As measured, Zr3Sn (Pm-3n) has a volume of 22.31 Å³/atom (diffraction). Calculations on A15 Zr3Sn with r²SCAN yield a volume per atom of 22.4 Å^3/atom.
Calculations on the potassium molybdenum sulfide KMo3S3 (space group P63/m) with r²SCAN+SOC (remark: The undoped crystal's own electrons and holes change the coefficient by 10 μV/K or more up to 10²⁰ per cm³ at 300 K, up to 10²⁰ at 600 K and up to 10²⁰ at 900 K, and the second set's often at heavier doping and lower temperature too. Those values, of which some even have their sign reversed, hang on the overlap, and on giving electrons and holes the same relaxation time. r2SCAN can close a real gap. HSE06 gives these bands no gap) yield an undoped Seebeck coefficient at 300 K of 0 uV/K, an undoped Seebeck coefficient at 600 K of -2 uV/K and an undoped Seebeck coefficient at 900 K of -3 uV/K.